DFT results

* BaBiO2I (Cmcm): r²SCAN electric field gradient V_zz at Ba -4.59 ×10²¹ V/m², barium electric field gradient (EFG) asymmetry parameter 0.99, modulus of the barium nuclear quadrupole coupling e²Qq/h 26.2 MHz, highest nuclear quadrupole resonance frequency of barium 15.1 MHz, electric field gradient V_zz at Bi -31.5 ×10²¹ V/m², bismuth electric field gradient (EFG) asymmetry parameter 0.49
* MoCr5 (C2/m, No. 12): r²SCAN lowest optical phonon frequency at Γ (imaginary shown as negative) 168.7 1/cm
* CaYPd4In2 (P-6m2, No. 187): r²SCAN Ca 3d partial density of states at the Fermi level per eV per Ca atom 0.32, Y 4d partial density of states at the Fermi level per eV per Y atom 0.73, Pd 4d partial density of states at the Fermi level per eV per Pd atom 0.19, In 5s partial density of states at the Fermi level per eV per In atom 0.059, In 5p partial density of states at the Fermi level per eV per In atom 0.72
* Al2Ge2O7 (C2/c, No. 15): HSE calculated minimum direct band gap 5.63 eV, calculated band-gap energy (incl. SOC) 5.63 eV
* Zn4SeS3 (P-43m, No. 215): r²SCAN mass per unit volume 4.462 g/cm3, avg. NN distance r_NN 2.353 Å, cell length a 5.457 Å, mean nearest-neighbour (NN) distance of sulfur for a coordination number of 4 2.343 Å, mean nearest-neighbour (NN) distance of selenium for a coordination number of 4 2.425 Å
* Cs2PdF6 (P-3m1, No. 164), under an applied pressure of 10 GPa: r²SCAN (remark: without LO-TO splitting) ω_max(Γ) 616 1/cm
* C3H5N9 (P-1, No. 2), +1.5% isotropic strain within the (001) plane: r2SCAN+D3(BJ) average volume per atom 10 A^3/atom [experiment: unstrained C3H5N9 (P-1): volume = 9.92 Å³/atom (150 K, diffraction)]
* Sr2Au4Zn2Ga (I4/mmm, No. 139): r²SCAN average volume per atom 22 A^3/atom